Simulation summary

Task: estimate the MACE-MPA-0 (machine-learned potential) result for Pb4CGe3 [P-4m2] (+1.5% biaxial strain in the (001) plane).
Answer: average volume per atom 28.4 Å3/atom

Q: What does PET-OMAD-S (machine-learned potential) give for Hf2Mn3Ga [No. 166] (at a pressure of 5 GPa)?
A: The average volume per atom is 13.7 Å3/atom.

Q: What does HSE06+D3 give for Be2PoTe [No. 115]?
A: The average volume per atom is 22.4 Å3/atom.

Task: estimate the r2SCAN result for SrHoNiH5 [No. 14].
Answer: average volume per atom 12.2 Å3/atom

Q: What does r2SCAN give for Gd3CuSiS7 [No. 173]?
A: The average volume per atom is 20.5 Å3/atom.

Task: estimate the HSE06 result for Pd5Sn2 [P4/mmm].
Answer: average volume per atom 17.2 Å3/atom

Task: estimate the r2SCAN result for pekovite (SrSi2B2O8).
Answer: average volume per atom 11.1 Å3/atom
In experiments on SrSi2B2O8 (Pnma), the volume is 11.08 Å³/atom (diffraction).

Q: What does r2SCAN+rVV10 give for Cs4NpO5 [I4]?
A: The average volume per atom is 23.1 Å3/atom.

Task: estimate the PET-OMat-S (machine-learned potential) result for wurtzite CdO (uniaxially strained by +2% along [11-20]).
Answer: average volume per atom 17.1 Å3/atom
In experiments on unstrained CdO (Fm-3m), the volume is 12.94 Å³/atom (diffraction).

Q: What does r2SCAN give for Nb3Cr8Al [No. 160]?
A: The average volume per atom is 13.4 Å3/atom.

Q: What does r2SCAN give for YMgTl [No. 189]?
A: The average volume per atom is 25.3 Å3/atom.
In experiments on it, the volume is 24.92 Å³/atom (diffraction).

Task: estimate the r2SCAN+D4 result for BSe [No. 166] (at a pressure of 4 GPa).
Answer: average volume per atom 15.0 Å3/atom

Task: estimate the HISS result for Ti6Nb2VZn3 [Cmmm] (+2.4% biaxial strain in the (001) plane).
Answer: average volume per atom 16.5 Å3/atom

Q: What does r2SCAN give for In5C3P [No. 186]?
A: The average volume per atom is 18.7 Å3/atom.

Q: What does r2SCAN give for Cu2CdSnSeS3 [No. 8]?
A: The average volume per atom is 22.0 Å3/atom.

Q: What does r2SCAN+rVV10 give for C10H6CdN12 [No. 141]?
A: The average volume per atom is 11.7 Å3/atom.

Q: What does r2SCAN give for FeCoAl [No. 107] (remark: doubtful)?
A: The average volume per atom is 12.0 Å3/atom.

Q: What does r2SCAN+rVV10 give for RbErZnS3 [No. 63]?
A: The average volume per atom is 24.7 Å3/atom.

Q: What does r2SCAN give for Ti8Ni2AgPd [I4/mmm]?
A: The average volume per atom is 15.5 Å3/atom.

Q: What does r2SCAN give for La2Rh5Cu5 [No. 65]?
A: The average volume per atom is 16.2 Å3/atom.

Q: What does LDA give for Hg3SSe2 [No. 156]?
A: The average volume per atom is 27.0 Å3/atom.

Task: estimate the r2SCAN result for Ba2V5As5 [I4/m].
Answer: average volume per atom 23.0 Å3/atom

Task: estimate the r2SCAN result for defect chalcopyrite ZnAl2Te4.
Answer: average volume per atom 31.1 Å3/atom

Q: What does r2SCAN give for TiVAlN [No. 187]?
A: The average volume per atom is 12.3 Å3/atom.